Simulation summary

DFT (PBEsol) predicts that AlB2-type MgB2 has an elastic stiffness c33 of 255.0 GPa, an elastic stiffness c44 of 74.78 GPa, a maximum zone-centre vibrational frequency of the computational cell of 759.0 cm⁻¹, a Poisson's ratio from the Hill-averaged bulk and shear moduli of 0.186, a polycrystalline P-wave velocity of 10.77 km s⁻¹ and a S-wave velocity of the polycrystalline material of 6.689 km s⁻¹. Measurements on it find a Poisson's ratio of 0.183 (ceramic, resonant ultrasound spectroscopy). r²SCANh gives fcc Ir (Fm-3m, no. 225) an elastic stiffness c33 of 672 GPa, an elastic stiffness c44 of 300 GPa and an elastic stiffness c66 of 300 GPa. As measured, it has a C44 of 256 GPa (single crystal, 300 K).